CdBr2 (cadmium bromide), two-dimensional structure, +1% in-plane uniaxial strain perpendicular to the shortest lattice vector by DFT-r2SCAN -> wavenumber of the lowest-lying optical phonon at the Brillouin zone centre (negative if imaginary) 74.67 cm-1
As2 Ba1 Cr2 (I4/mmm, tetragonal) by DFT-r2SCAN -> linear thermal expansion coefficient αa at 300 K 16.5 ×10⁻⁶ K⁻¹, αb (300 K) 16.5 ×10⁻⁶ K⁻¹, axial thermal expansivity αc at 300 K 14.2 ×10⁻⁶ K⁻¹
RbHoMgCl6 (P-31c) by r2SCAN+rVV10 (remark: 4f levels left out) -> calculated direct band gap 6.01 eV
Ta3 V1 W1 (C2/m, monoclinic) by DFT-r2SCAN -> density of states at the Fermi level with spin-orbit coupling 0.82 per eV per atom, E_coh (SOC) 7.00 eV atom⁻¹
Cd1 Cs1 Lu1 Te3 (Cmcm, orthorhombic) by DFT-HSE06 -> calculated direct band gap 2.26 eV, calculated fundamental gap including spin–orbit effects 1.90 eV, calculated minimum direct band gap with spin-orbit coupling 1.98 eV
Ba2 Br1 Cl1 H2 O2 (P3m1, trigonal) by DFT-r2SCAN -> band-gap shift per unit pressure 61.7 meV/GPa, calculated derivative of the band gap with respect to ln V -1.94 eV, calculated volume deformation potential of the minimum direct band gap -3.29 eV, bulk modulus 31.4 GPa
BaPb3 (Pm-3m) by DFT-PBEsol -> mean atomic volume 31.7 Å^3/atom
C1 Nb1 O4 (C2/m, monoclinic) by r2SCAN+rVV10 -> net magnetization 0.00 μB/atom
Al3 In3 P5 Sb1 (Cm, monoclinic) by DFT-HSE06 -> formation energy per atom -0.43 eV atom⁻¹
Al4 Ir1 Si2 Sr1 (P4/mmm, tetragonal) by DFT-PBEsol -> electrical resistivity at 300 K 27.7 micro-ohm cm
I2 La2 Pb1 (R-3m, rhombohedral), ε_biax = -0.5% in the (001) plane by M05-2X -> onset of the high-absorption region (α ≥ 10/μm) 2.971 eV, reflectance (589 nm) 22.95 %, real part of the complex refractive index at 589 nm 2.839, extinction coefficient k at 589 nm 0.000, real part of the complex refractive index at 193 nm 2.524, extinction coefficient k at 193 nm 1.368
F6 Mg1 Pu1 (Fm-3m, cubic) by DFT-r2SCAN -> average electron effective mass 35.00 m0
LaAuO3 (R-3c) by MACE-MPA-0 (machine-learned potential) -> wavenumber of the lowest-lying optical phonon at the Brillouin zone centre (negative if imaginary) -175.4 cm-1
Na3InAs2 (P21/c) by DFT-r2SCAN -> number of electrons in occupied 5s states per In atom 1.1, occupied In 5s band center relative to the valence band maximum -5.78 eV, number of electrons in occupied 5p states per In atom 1.9, number of electrons in occupied 4s states per As atom 1.7, occupied As 4s band center relative to the valence band maximum -9.91 eV, number of electrons in occupied 4p states per As atom 4.3
In3 Mg3 Zr2 (Pmmm, orthorhombic) by DFT-r2SCAN -> PDOS(EF) of zirconium 4d orbitals per eV per atom of Zr 1.01, PDOS(EF) of indium 5s orbitals per eV per atom of In 0.011, PDOS(EF) of indium 5p orbitals per eV per atom of In 0.16
Ca1 Ni2 Y1 (Amm2, orthorhombic) by DFT-r2SCAN -> resistivity–mean free path product along the worst axis 41.8 ×10⁻¹⁶ Ω m²
ordered Hf0.75Zr0.25C (I4/mmm, tetragonal) by PET-OMat-S (machine-learned potential) -> formation energy per atom -0.98 eV atom⁻¹
Sr5SeS4 (C2/m), interstitial Se, in the growth that favours it most by r2SCAN+rVV10 with HSE06 band edges (remark: further charges may be stable) -> E_f(q = +2, EF = E_VBM) 1.09 eV, E_f(q = -1, EF = E_VBM) 5.47 eV
Cd1 Se1 Te4 Zn4 (Imm2, orthorhombic), Ti substitutional on Zn by r2SCAN+rVV10, against HSE06's band edges -> depth of the donor charge transition level from the CBM 1.13 eV, ionization energy of the deepest defect level, measured from the nearer band edge 0.90 eV
ordered Mg0.75Zn0.25Se (P-43m, cubic), antisite Se on the Zn sublattice, at the allowed chemical potentials that minimize its formation energy by r2SCAN+rVV10 with HSE06 band edges -> E_form (EF at midgap) 1.69 eV
Ba3 Si2 Zn2 (C2/m, monoclinic) by DFT-r2SCAN -> C44 9.7 GPa, C55 18.3 GPa, C66 16.7 GPa, C15 5.1 GPa, C25 0.6 GPa, C35 11.2 GPa
chalcopyrite silver aluminium selenide by DFT-HSE06 -> calculated bandgap energy 2.29 eV; vs observed: band gap = 2.55 eV
a-O0.6364La0.1818Si0.1818, Ca substitutional on La, averaged over sites, Fermi level at the valence band maximum, referenced to fcc Ca and double-hcp La by DFT-r2SCAN (remark: the same calculation in HSE06 failed its lab check; a learned potential made the glass) -> formation energy E^f[X^q] at q = 0 3.52 eV, formation energy E^f[X^q] at q = -1 4.01 eV
Tl2PuSbSe4 (P2/m) by r2SCAN+rVV10 -> mean atomic volume 29.1 Å^3/atom
Mg2SiO4 (magnesium orthosilicate) (Fddd, orthorhombic) by r2SCAN shifted to the HSE06 gap -> refractive index for 589 nm light polarised parallel to the a-axis 1.66, n (E ∥ b, λ = 589 nm) 1.67, RI at 589 nm (along c) 1.65; vs observed: Mg2SiO4 (forsterite): refractive index = 1.67 (at 589 nm, single value for birefringent crystal)
kesterite Ag2ZnSiSe4 by r2SCAN+rVV10 -> formation energy per atom -0.45 eV atom⁻¹
a-Ta0.95La0.05O2.45 by r2SCAN+rVV10 (remark: a learned potential made the glass) -> density (d) 7.555 g/cm^3, tensile modulus 81.631 GPa, average cation coordination number 5.724, bond length averaged over all bonds 1.994 angstrom, formation energy -3.062 eV atom⁻¹
Ag1 Cd2 Ga1 Se4 (I-42m, tetragonal) by r2SCAN+rVV10 shifted to the HSE06 gap -> refractive index perpendicular to the c axis at 589 nm 2.83, RI at 589 nm (along c) 2.74
ZnGeP2(110) [I-42d]/CuGaSe2(110) [I-42d] heterointerface by r2SCAN+rVV10 with dielectric-dependent hybrid r2SCAN band edges (remark: not checked against measurements) -> hole barrier from ZnGeP2 into CuGaSe2 -0.11 eV, electron barrier from CuGaSe2 into ZnGeP2 0.45 eV
Al1 Ba1 H1 Sn1 (P3m1, trigonal) by DFT-HSE06 -> wavenumber of the lowest-lying optical phonon at the Brillouin zone centre (negative if imaginary) 96.33 cm-1
Al1 Fe1 Hf1 Ir1 (F-43m, cubic), free carriers (electrons) by HSE06+SOC -> S (300 K, doping 1e+18 cm⁻³) -702 μV/K, S (300 K, doping 1e+19 cm⁻³) -504 μV/K, S (300 K, doping 1e+20 cm⁻³) -306 μV/K, S (300 K, doping 1e+21 cm⁻³) -119 μV/K
Ga2 Y1 Zn2 (I4/mmm, tetragonal) by DFT (LDA) (remark: without LO-TO splitting) -> maximum zone-center phonon frequency (no LO-TO splitting) 296 cm-1